Calculations on HfLaNbO6 [P312] with PBEsol yield an arithmetic mean of the Voigt and Reuss shear moduli of 55.56 GPa, a modulus of elasticity (Hill average) of 147.4 GPa, a stiffness matrix element C11 of 275.2 GPa, a stiffness matrix element C12 of 142.3 GPa and a stiffness matrix element C13 of 95.71 GPa.
With PBEsol, we obtain for MgTa2O6 (magnesium tantalate) [Amm2] an arithmetic mean of the Voigt and Reuss shear moduli of 17.18 GPa, a modulus of elasticity (Hill average) of 47.00 GPa, a ν_H of 0.368, a longitudinal acoustic velocity (polycrystalline average) of 3.975 km/s and a transverse wave speed c_T in a polycrystalline solid of 1.818 km/s.
With rVV10, we obtain for CTe2 (carbon ditelluride) [Pa-3] an arithmetic mean of the Voigt and Reuss shear moduli of 3.32 GPa, a modulus of elasticity (Hill average) of 9.01 GPa, a stiffness matrix element C11 of 14.33 GPa, a stiffness matrix element C12 of 8.65 GPa and a stiffness matrix element C44 of 3.68 GPa.
With PET-OMat-S (machine-learned potential), we obtain for CdNa2P2Zn [P-6m2] an arithmetic mean of the Voigt and Reuss shear moduli of 19.79 GPa, a modulus of elasticity (Hill average) of 49.82 GPa, a stiffness matrix element C11 of 114.5 GPa, a stiffness matrix element C12 of 55.32 GPa, a stiffness matrix element C13 of 9.00 GPa and a stiffness matrix element C33 of 27.78 GPa.
Calculations on NaS2Sc [R3m] with PET-OMat-S (machine-learned potential) yield an arithmetic mean of the Voigt and Reuss shear moduli of 25.13 GPa, a modulus of elasticity (Hill average) of 64.81 GPa, a stiffness matrix element C11 of 107.4 GPa, a stiffness matrix element C12 of 32.83 GPa, a stiffness matrix element C13 of 22.83 GPa and a stiffness matrix element C33 of 92.94 GPa.
Calculations on SnO2 (tin dioxide) [C2/m] with MACE-MPA-0 (machine-learned potential) yield an arithmetic mean of the Voigt and Reuss shear moduli of 54.67 GPa, a modulus of elasticity (Hill average) of 143.5 GPa, a ν_H of 0.312, a longitudinal acoustic velocity (polycrystalline average) of 5.640 km/s, a transverse wave speed c_T in a polycrystalline solid of 2.949 km/s and a Debye temperature Θ_D from the average sound velocity of 414.9 K. As measured, SnO2 (P42/mnm) has a shear modulus of 101.8 GPa (single crystal, average of measured elastic constants), a Young's modulus of 233 GPa, a Poisson's ratio of 0.29 (298 K) and a longitudinal speed of sound of 7.046 km/s (single crystal, Voigt-Reuss-Hill average of ultrasonic elastic constants). As measured, SnO2 (rutile, P42/mnm) has a transverse speed of sound of 3.84 km/s and a Debye temperature of 563 K.
With PET-OMat-S (machine-learned potential), we obtain for CuNi2Sn [P4/mmm] an arithmetic mean of the Voigt and Reuss shear moduli of 56.90 GPa, a modulus of elasticity (Hill average) of 151.2 GPa, a stiffness matrix element C11 of 209.4 GPa, a stiffness matrix element C12 of 104.6 GPa, a stiffness matrix element C13 of 125.3 GPa and a stiffness matrix element C33 of 192.0 GPa.
With MACE-MPA-0 (machine-learned potential), we obtain for Fe2GaGe [Fm-3m] an arithmetic mean of the Voigt and Reuss shear moduli of 58.68 GPa, a modulus of elasticity (Hill average) of 154.4 GPa, a stiffness matrix element C11 of 192.1 GPa, a stiffness matrix element C12 of 113.9 GPa, a stiffness matrix element C44 of 77.02 GPa and a max. Γ phonon freq. (computed cell) of 213.2 cm⁻¹.
Calculations on P2PbTe4 [R-3m] with rVV10 yield an arithmetic mean of the Voigt and Reuss shear moduli of 26.31 GPa, a modulus of elasticity (Hill average) of 65.32 GPa, a stiffness matrix element C11 of 85.83 GPa, a stiffness matrix element C12 of 20.00 GPa, a stiffness matrix element C13 of 30.41 GPa and a stiffness matrix element C33 of 51.97 GPa.
Calculations on HgS4Zn3 [R3m] with Stillinger-Weber (force field) yield an arithmetic mean of the Voigt and Reuss shear moduli of 25.28 GPa, a modulus of elasticity (Hill average) of 68.83 GPa, a stiffness matrix element C11 of 119.7 GPa, a stiffness matrix element C12 of 63.24 GPa, a stiffness matrix element C13 of 63.56 GPa and a stiffness matrix element C33 of 123.8 GPa.
Calculations on BeCdGeTe4 [I-4] with PBEsol yield an arithmetic mean of the Voigt and Reuss shear moduli of 19.21 GPa, a modulus of elasticity (Hill average) of 48.71 GPa, a stiffness matrix element C11 of 49.65 GPa, a stiffness matrix element C12 of 22.87 GPa and a stiffness matrix element C13 of 29.29 GPa.
With PET-OMat-S+D3(BJ) (machine-learned potential), we obtain for MgIn2S4 (magnesium indium sulfide) [R-3m] an arithmetic mean of the Voigt and Reuss shear moduli of 16.78 GPa, a modulus of elasticity (Hill average) of 44.11 GPa, a stiffness matrix element C11 of 82.24 GPa, a stiffness matrix element C12 of 37.88 GPa, a stiffness matrix element C13 of 18.31 GPa and a stiffness matrix element C33 of 56.17 GPa.
Calculations on GaPt2Y3 [P4/mmm] with PET-OMat-S (machine-learned potential) yield an arithmetic mean of the Voigt and Reuss shear moduli of 33.34 GPa, a modulus of elasticity (Hill average) of 88.82 GPa, a stiffness matrix element C11 of 135.4 GPa, a stiffness matrix element C12 of 68.72 GPa, a stiffness matrix element C13 of 72.18 GPa and a stiffness matrix element C33 of 103.2 GPa.
Calculations on AgAuS [P21/m] with rVV10 yield an arithmetic mean of the Voigt and Reuss shear moduli of 10.23 GPa, a modulus of elasticity (Hill average) of 28.07 GPa, a ν_H of 0.373, a longitudinal acoustic velocity (polycrystalline average) of 2.508 km/s and a transverse wave speed c_T in a polycrystalline solid of 1.129 km/s.
With MACE-MPA-0 (machine-learned potential), we obtain for Fe5NiPt4 [Pmmm] an arithmetic mean of the Voigt and Reuss shear moduli of 78.90 GPa, a modulus of elasticity (Hill average) of 208.6 GPa, a ν_H of 0.322, a longitudinal acoustic velocity (polycrystalline average) of 4.688 km/s, a transverse wave speed c_T in a polycrystalline solid of 2.404 km/s and a Debye temperature Θ_D from the average sound velocity of 335.8 K.
Calculations on Cu4Pt [C2/m] with EAM (force field) yield an arithmetic mean of the Voigt and Reuss shear moduli of 55.96 GPa, a modulus of elasticity (Hill average) of 149.8 GPa, a ν_H of 0.339, a longitudinal acoustic velocity (polycrystalline average) of 4.245 km/s, a transverse wave speed c_T in a polycrystalline solid of 2.097 km/s and a Debye temperature Θ_D from the average sound velocity of 308.5 K.
Calculations on KHgF [P4/nmm] with PBEsol yield an arithmetic mean of the Voigt and Reuss shear moduli of 7.64 GPa, a modulus of elasticity (Hill average) of 20.13 GPa, a stiffness matrix element C11 of 37.39 GPa, a stiffness matrix element C12 of 22.09 GPa and a stiffness matrix element C13 of 11.38 GPa.
Calculations on CoCu5Pd3Pt [Pmm2] with EAM (force field) yield an arithmetic mean of the Voigt and Reuss shear moduli of 44.19 GPa, a modulus of elasticity (Hill average) of 120.2 GPa, a ν_H of 0.360, a longitudinal acoustic velocity (polycrystalline average) of 4.199 km/s, a transverse wave speed c_T in a polycrystalline solid of 1.963 km/s and a Debye temperature Θ_D from the average sound velocity of 280.6 K.
With PBEsol, we obtain for HgCdSSe [Pmm2] an arithmetic mean of the Voigt and Reuss shear moduli of 15.23 GPa, a modulus of elasticity (Hill average) of 41.90 GPa, a ν_H of 0.375, a longitudinal acoustic velocity (polycrystalline average) of 3.412 km/s, a transverse wave speed c_T in a polycrystalline solid of 1.524 km/s and a Debye temperature Θ_D from the average sound velocity of 171.0 K.
Calculations on Cd2HgSeTe2 [Cm] with PBEsol yield an arithmetic mean of the Voigt and Reuss shear moduli of 14.21 GPa, a modulus of elasticity (Hill average) of 38.52 GPa, a ν_H of 0.356, a longitudinal acoustic velocity (polycrystalline average) of 3.116 km/s, a transverse wave speed c_T in a polycrystalline solid of 1.475 km/s and a Debye temperature Θ_D from the average sound velocity of 155.3 K.
With PET-OMat-S (machine-learned potential), we obtain for ZrCoSi3 [Cmmm] an arithmetic mean of the Voigt and Reuss shear moduli of 87.58 GPa, a modulus of elasticity (Hill average) of 218.7 GPa, a ν_H of 0.248, a longitudinal acoustic velocity (polycrystalline average) of 7.111 km/s, a transverse wave speed c_T in a polycrystalline solid of 4.115 km/s and a Debye temperature Θ_D from the average sound velocity of 550.8 K.
Calculations on Mn8Pt [I4/mmm] with PET-OMat-S (machine-learned potential) yield an arithmetic mean of the Voigt and Reuss shear moduli of 76.03 GPa, a modulus of elasticity (Hill average) of 179.7 GPa, a stiffness matrix element C11 of 196.8 GPa, a stiffness matrix element C12 of -2.47 GPa, a stiffness matrix element C13 of 71.51 GPa and a stiffness matrix element C33 of 185.7 GPa.
Calculations on BaO3Zn2 [Immm] with MACE-MPA-0 (machine-learned potential) yield an arithmetic mean of the Voigt and Reuss shear moduli of 48.90 GPa, a modulus of elasticity (Hill average) of 127.0 GPa, a ν_H of 0.299, a longitudinal acoustic velocity (polycrystalline average) of 5.213 km/s, a transverse wave speed c_T in a polycrystalline solid of 2.791 km/s and a Debye temperature Θ_D from the average sound velocity of 385.7 K.
Calculations on Cu3Ni3Pt2 [Fmmm] with MACE-MPA-0 (machine-learned potential) yield an arithmetic mean of the Voigt and Reuss shear moduli of 68.90 GPa, a modulus of elasticity (Hill average) of 182.7 GPa, a max. Γ phonon freq. (computed cell) of 254.7 cm⁻¹, a ΔE_mix vs. Pm-3m PtNi3 and Pm-3m PtCu3 of 40.48 meV/atom, a ν_H of 0.326 and a longitudinal acoustic velocity (polycrystalline average) of 4.613 km/s.